Calculated properties

Compound  Space group  Case  measured  Theory  Remark  Result
hexagonal antiperovskite Ba3SbN  -  v_Sb defect  -  r²SCAN+rVV10 with HSE06 band edges  further charges may be stable  zero phonon line (electron capture at charge +2) 0.91 eV; relaxation energy (electron capture at charge +2) 0.22 eV; emission peak if radiative (electron capture at charge +2) 0.68 eV; emission width at 300 K (electron capture at charge +2) 0.25 eV
α-Al2O3  R-3c, no. 167  Zr_Al–Y_Al  -  r2SCAN  -  binding energy (positive if they attract) (Y_Al(0) + Zr_Al(0) → Y_Al–Zr_Al(0)) 0.44 eV
interface of PbSnO3 with LaLuO3 grown on PbSnO3(001)  -  -  -  a dielectric-dependent hybrid + spin-orbit coupling  this method failed a lab check: barrier for electrons  electron barrier from the first layer into the second 3.432 eV
In5AlP5Sb  Pmm2  +2% uniaxial strain along [100]  -  HSE06  -  calculated band gap 0.87 eV
cubic LaB6(111) deposited on SiO2(101) [I-42d]  -  -  -  r²SCAN+rVV10  -  shortest distance across 1.50 Å; interface dipole -1.61 eV
C6H5K2NaO7  P-1, no. 2  -  -  r²SCAN+rVV10  -  electron mass (at 5° from b) 1.3 m_e; electron mass (at 20° from [101]) 2.6 m_e; electron mass (at 23° from [10−1]) 5.4 m_e
C8H10K4O13  C2, no. 5  -  -  r2SCAN  signs depend on the cell's orientation  second-harmonic coefficient (d14) -0.19 pm/V; second-harmonic coefficient (d22) 0.13 pm/V; second-harmonic coefficient (d16) -0.06 pm/V; second-harmonic coefficient (d23) 0.01 pm/V
Ti4Co5Cu  P4/mmm  -  -  r2SCAN  -  net magnetic moment 0.00 μB/atom
Mn-Al compound Mn3Al  I4/mmm, no. 139  -  -  r2SCAN  -  nearest neighbours (Mn–Al) 2.64 Å; nearest neighbours (Mn–Mn) 2.64 Å
Sc-Al-Ga compound Sc4AlGa3  Cm, no. 8  external pressure of 10 GPa  -  HSE06  -  volume 17.9 Å³/atom
La-Pd-Bi compound LaPd3Bi3  P6_3/m, no. 176  -  -  r²SCAN+rVV10  -  mean Bader charge (La) 1.60 e; mean Bader charge (Pd) -0.69 e; mean Bader charge (Bi) 0.16 e
Nb-Be-Bi compound NbBeBi  Cmcm, no. 63  -  -  r²SCAN+rVV10  -  volume 19.5 Å³/atom
Nb-Mn-Pt compound NbMnPt6  P4/mmm, no. 123  -  -  r2SCAN  -  states at the Fermi level 0.48 per eV per atom
Mg3Nb2O8 (magnesium niobium oxide)  C2/m, no. 12  absolute temperature 300 K  -  r2SCAN  -  frequency below which heat is carried (50%) 75 cm-1; frequency below which heat is carried (90%) 228 cm-1
MnCaP2O7  P2_1/c, no. 14  -  -  r²SCAN+U  -  energy above hull 18 meV/atom; density 3.33 g/cm³
Y-Ir-Ga compound Y2IrGa3  P6_3/mmc, no. 194  -  -  MACE-MPA-0 (machine-learned potential)  without LO-TO splitting  highest zone-center phonon frequency 222 cm-1
CaTaN2 (calcium tantalum nitride)  R-3m, no. 166  -  -  r²SCAN with the coupling to phonons  -  Sommerfeld coefficient γ in r2SCAN 6.35 mJ/(mol K²)
CH4  C2/c, no. 15  -  -  rVV10  -  lowest optical phonon at the zone centre (negative if imaginary) 36.20 cm⁻¹
Ba5B4O10F2  C2/c, no. 15  free carriers (electrons)  -  HSE06 + spin-orbit coupling  -  highest power factor over relaxation time (with a coefficient of at least 100 microvolt per K, 300 K) 3.8 ×10¹⁰ W/(m K² s)
Sc4CoRh2Ga  R-3m  -  -  r2SCAN  -  log moment slope with log volume 1.62; hydrostatic bulk modulus 118 GPa
Y-Rh-Au compound YRh2Au  P4/mmm, no. 123  -  -  r2SCAN  -  interband ε2 (3 eV) 20; interband ε2 (5 eV) 9.8
Fe2Rh4Ir3  C2/m  -  -  r2SCAN  -  formation energy -0.10 eV/atom
Ba-Rh-Pd-In compound Ba2RhPdIn6  Immm, no. 71  -  -  r2SCAN  -  unscreened plasma energy of free electrons 2.62 eV; least unscreened plasma energy over polarisations 2.56 eV; lowest plasmon 10.63 eV; plasmonic quality −ε1/ε2 at 633 nm 0.25; sunlight absorbed by an opaque piece 40 %; daylight through a 10 nm film 22 %
Ti-Fe-Ir compound Ti3FeIr2  P4/mmm, no. 123  -  -  r2SCAN  -  shear modulus 93.6 GPa; Young's modulus 244 GPa; Poisson ratio 0.30; density 11.3 g/cm³; hydrostatic bulk modulus 205 GPa; universal anisotropy index 0.07
Co-In-Al compound Co5InAl4  P4/mmm, no. 123  (101) surface, film thickness 11.1 Å  -  HISS  -  calculated band gap 0.00 eV
Sr11Ru10O33 (strontium ruthenium oxide)  P-1, no. 2  -  -  r2SCAN  -  largest atomic moment 1.24 μB; magnetisation 0.00 T; lead of parallel spins over the best other order -5 meV per magnetic atom
Sr-Y-Au compound SrYAu2  P4/mmm, no. 123  -  -  r2SCAN  -  states at the Fermi level 0.75 per eV per atom
Ba3B2 (barium boride)  P4/mmm, no. 123  -  -  r2SCAN  -  net magnetic moment 0.00 μB/atom
EuLi2SiO4  P3_121, no. 152  absolute temperature 600 K  -  r2SCAN  -  cubic forces at classical thermal displacements percent of harmonic 23; four phonon percent of heat carrying phonons scattering 9; tunnelling percent of conductivity 30
CsAgF3 (cesium silver fluoride)  I4/mcm, no. 140  -  volume 17.94 Å³/atom (diffraction)  LDA  doubtful  volume 16.1 Å³/atom
Cu3Mn2F12·12H2O  P-1  -  -  HSE06  -  calculated least direct gap 3.73 eV
FeZn2SbO6  R3, no. 146  -  -  r²SCAN+U  without LO-TO splitting  highest zone-center phonon frequency 705 cm-1